DFT results

## cubic BaF2 (space group Fm-3m)
HSEsol results
remark: of the electrons alone, at long wavelengths
refraction index: 1.50
linear birefringence: 0.000
experiment: refractive index = 1.45 (IR window material)

## SrCo₂Ge₂ (space group I4/mmm)
r²SCAN results
vibrational Helmholtz free energy at 50 K: 31 meV/atom
vibrational Helmholtz free energy at 100 K: 28 meV/atom
vibrational Helmholtz free energy at 200 K: 10 meV/atom
vibrational Helmholtz free energy at 298 K: -19 meV/atom
vibrational Helmholtz free energy at 600 K: -151 meV/atom
vibrational Helmholtz free energy at 1000 K: -385 meV/atom

## SrTeSe₂ (space group Pm)
r2SCAN+rVV10 results
electron effective mass along b: 0.19 m₀
conduction-band effective mass normal to the (001) plane: 0.26 m₀
electron m* (∥ a): 0.90 m₀

## Sr₂SnSe₄ (space group Ama2)
r2SCAN+rVV10 results
electron effective mass me* along the c direction: 0.46 m₀
electron m* (∥ a): 0.62 m₀
electron effective mass along b: 0.78 m₀

## brannerite-type ZnV₂O₆, O-site F, Wyckoff position 4i (0.35, 0, 0.89)
HSE results
(0/+) charge transition level above the VBM: 1.99 eV
(0/+) charge transition level below the CBM: 1.83 eV

## MnNi (space group P4/mmm)
revPBE results
cell volume per atom: 12 A^3/atom
experiment: volume = 11.89 Å³/atom (diffraction)

## Co4AuSn5 (space group P4/mmm)
GGA-PBEsol results
remark: doubtful: two programs disagree under PBEsol
n(589 nm): 2.721
imaginary part of the refractive index at 589 nm: 3.241
imaginary part of the refractive index at 193 nm: 2.711

## AgAsO₄ (space group C2/c)
r²SCAN results
elastic stiffness C46: 4.3 GPa

## YTh₂(0001) surface (space group P6/mmm)
r²SCAN results
specific surface energy: 1.3 J/m²

## Ag₄CdSi₂S₇ (space group Cc), Ag-site Sr, on the 4a site, fractional coordinates 0, 0.1, 0
r2SCAN with HSE06 band edges results
(-/+) charge transition level above the VBM: 2.12 eV
(-/+) charge transition level below the CBM: 0.26 eV

## Ti2NbAl5 (space group Pmmm)
HSE results
θD^el: 603.6 K

## Cs3TaTe2S2 (space group Pnma)
r2SCAN+rVV10 results
calculated energy gap: 2.3 eV

## KAg2SbSe4 (space group I-42m)
HISS results
remark: doubtful
calculated smallest valence-to-conduction band gap at the same k-point: 2.238 eV

## Mg3PdAl3Sn2 (space group P-62m)
r²SCAN results
Pd 4d partial density of states at the Fermi level per eV per Pd atom: 0.036
Al 3p partial density of states at the Fermi level per eV per Al atom: 0.15
Sn 5s partial density of states at the Fermi level per eV per Sn atom: 0.009
Sn 5p partial density of states at the Fermi level per eV per Sn atom: 0.36

## CoMn₅Se₁₂ (space group C2/m)
r2SCAN+rVV10 results
formation enthalpy: -0.6 eV per atom

## CaAuO₂ (space group C2/m)
DFT-LDA results
harmonic mean of the directional hole effective masses: 0.584 m₀

## NiPd₂Bi₄ (space group C2/m)
r²SCAN results
DOS(EF) (with SOC): 0.50 per eV per atom

## AlTaO₄ (space group I4₁md), O-site N, crystallographic site 8b, atomic coordinates (0, 0.19, 0.76)
r2SCAN with HSE06 band edges results
remark: further charges may be stable
zero-phonon line for electron capture in charge state 0: 2.65 eV

## LaMoN₃ (space group Ama2), at the lattice parameters of YMoN₃
M06-2X results
calculated smallest valence-to-conduction band gap at the same k-point: 5.045 eV

## NbV₃O₈ (space group Cm), for T = 300 K
r2SCAN+U results
a-axis κph within one 100 nm crystallite: 3.6 W/(m·K)
b-axis lattice thermal conductivity of a single 100 nm grain: 6.0 W/(m·K)
single-grain lattice thermal conductivity κl (c axis, 100 nm grain): 3.4 W/(m·K)

## Nb3Ir (space group Pm-3n)
revTPSS results
formation enthalpy: -0.4 eV per atom

## Cs2PtAs (space group Amm2)
r2SCAN+rVV10 results
DOS(EF) (with SOC): 0.38 per eV per atom

## C₁₂H₁₄N₂NiO₄ (space group C2/c)
r2SCAN+rVV10 results
elastic stiffness C44: 20.5 GPa
elastic stiffness C55: 21.5 GPa
elastic stiffness C66: 7.6 GPa
elastic stiffness C15: 13.5 GPa
elastic stiffness C25: 13.7 GPa
elastic stiffness C35: 3.6 GPa

## InGeS3 (space group P-31m), As on S's site, in the growth that favours it most
r2SCAN+rVV10 with HSE06 band edges results
formation energy ΔEf with the Fermi level at the center of the bandgap: 1.33 eV

## TiSi15C16 (space group P3m1), (11-20) surface
r²SCAN results
specific surface energy: 2.7 J/m²

## α-Ga₄GeO₈, electrons as charge carriers
r2SCAN + spin-orbit coupling results
thermopower at 600 K for a doping level of 1e+18 cm⁻³: -423 uV/K
thermopower at 600 K for a doping level of 1e+19 cm⁻³: -231 uV/K
thermopower at 600 K for a doping level of 1e+20 cm⁻³: -80 uV/K

## Ia-3 Y₂O₃(110)/Fm-3m Rb₂TeCl₆(110) stack
r2SCAN+rVV10 with HSE06 band edges results
valence-band offset (Y₂O₃ minus Rb₂TeCl₆): 0.24 eV
conduction-band offset (Y₂O₃ minus Rb₂TeCl₆): 2.85 eV

## CoSi/Si(001) metal-semiconductor junction, with segregated P
r²SCAN results
interface energy E_int: 1.34 J/m²

## Tl₂RhF₅ (space group C2/c)
r²SCAN results
E above hull: 2 meV/atom
cohesive energy per atom: 3.67 eV per atom
D_calc: 7.39 g/cm^3
heat of formation with spin-orbit effects included: -1.873 eV per atom

## K₂U₂PuSe₆ (space group C2/m)
r2SCAN+rVV10 results
shortest U–Se distance: 2.88 angstrom
shortest Pu–Se distance: 2.93 angstrom
shortest K–Se distance: 3.31 angstrom

## Sr₂PdCu₄Ga₃ (space group P-4m2)
r²SCAN results
formation enthalpy: -0.3 eV per atom

## Al₂Se₂S (space group Imm2), holes
HSE06 + spin-orbit coupling results
thermopower at 900 K for a doping level of 1e+18 cm⁻³: 717 uV/K
thermopower at 900 K for a doping level of 1e+19 cm⁻³: 519 uV/K
thermopower at 900 K for a doping level of 1e+20 cm⁻³: 322 uV/K
thermopower at 900 K for a doping level of 1e+21 cm⁻³: 133 uV/K